Computed values

Hf$_2$TaC$_2$N [P$\bar{3}$m1] by PBE → density of states within about 0.2 eV of the Fermi level 0.245 states/eV per atom
sodium cadmium oxide Na$_2$CdO$_2$ [Cc] by r2SCAN → energy above competing phases 28 meV/atom
Be [P63/mmc] by r2SCAN → density 1.83 g/cm³, energy above competing phases 76 meV/atom, cohesive energy 3.72 eV/atom, states at Fermi level 0.06 per eV per atom; vs measured: Be (70-layer polytype, P63/mmc): density 1.85 g/cm³ (polycrystal, grade I-70H); Be (hcp, P63/mmc): cohesive energy 78 kcal/mol (heat of sublimation)
strontium stannate [R$\bar{3}$] by HSE06 → energy of formation -2.23 eV/atom
Mg4H2O5 [P-3m1], +1.5% uniaxial strain along [1-100] by HSE06@PBE → calculated band gap 6.06 eV
ordered SnS$_{1.75}$Se$_{0.25}$ [Cm], atomically thin sheet, 2-layer by PBE+D3(BJ) → cleavage energy 0.34 J/m2
ilmenite-type magnesium metasilicate by PBE → volume 9.1 Å³/atom; vs measured: volume 8.75 Å³/atom (diffraction)
HfZr2C2N [P3m1] by PBEsol → lowest optical phonon at the zone centre (negative if imaginary) 120.4 cm⁻¹, resistivity from phonons at 300 K (in the basal plane) 9.785 μΩ cm, resistivity from phonons at 300 K (along c) 15.94 μΩ cm, electron-phonon coupling constant λ 0.295, electrons' mean free path at 300 K 14.52 nm
rubidium bismuth fluoride RbBi$_2$F$_7$ [Cmmm] by r2SCAN → density 5.54 g/cm³, cohesive energy 3.83 eV/atom
zinc-blende mercury selenide, ε$_{biax}$ = -1.2% in the (111) plane by r2SCAN → lowest optical phonon at the zone centre (negative if imaginary) 118.8 cm⁻¹
iron antimonide Fe$_5$Sb$_4$ [P6$_3$/mmc] by PBE → largest atomic moment 1.96 μB, magnetisation 0.23 T, size of the spin polarisation at Fermi level 52 %, lead of parallel spins over the best other order -16 meV per magnetic atom
rubidium strontium fluoride [P2$_1$/m] by r2SCAN → density 3.47 g/cm³, cohesive energy 4.65 eV/atom
Gd-Ti-Bi compound Gd$_3$TiBi$_5$ [P6$_3$/mcm] by a learned potential, quasi-harmonic to first order, on a structure that the potential relaxed and DFT didn't → thermal expansion along c at 300 K by a learned potential 17.2 10⁻⁶/K
Cu-Pt compound CuPt [P4/mmm] by PBEsol → bulk modulus 226 GPa
cesium zirconium bromide Cs$_3$Zr$_2$Br$_9$ [R3m] by r²SCAN+rVV10 → density 4.52 g/cm³, energy above competing phases 5 meV/atom, cohesive energy 3.83 eV/atom
Rb2CuAuBr6 [P21/c] by HSEsol → calculated least direct gap 1.48 eV, calculated band gap with spin-orbit coupling 1.48 eV, density 4.73 g/cm³, energy above competing phases 4 meV/atom
Sc2InAl2N5 [R-3m], R-3m order with 25% unlike pairs by PBEsol → calculated band gap 1.17 eV
lanthanum tungsten nitride La$_3$W$_2$N$_7$ [Fmm2] by r²SCANh → volume 13.9 Å³/atom
cesium telluride Cs$_2$Te$_5$ [Cmcm] by r2SCAN → density 4.92 g/cm³, energy above competing phases -15 meV/atom, cohesive energy 2.50 eV/atom
Ca-Pb compound CaPb$_3$ [Pm$\bar{3}$m] by r²SCAN+SOC (remark: doubtful) → mean Fermi velocity 4.881 10⁵ m/s
KAs4O6(N3) [P6/mmm] by r²SCAN+rVV10 → calculated band gap 3.42 eV
Nb$_2$CAs MAX phase [P6$_3$/mmc] by PBEsol (remark: without LO-TO splitting) → top optical phonon 628 cm-1
sodium titanium phosphide NaTi$_3$P$_4$ [R$\bar{3}$m] by r2SCAN → net moment 0.00 μB/atom
Ba$_2$CuO$_2$I [R$\bar{3}$m] by PBEsol → shear modulus (Hill average) 14.69 GPa, Young's modulus (Hill average) 39.64 GPa, elastic constant C11 68.49 GPa, elastic constant C12 36.64 GPa, elastic constant C13 29.54 GPa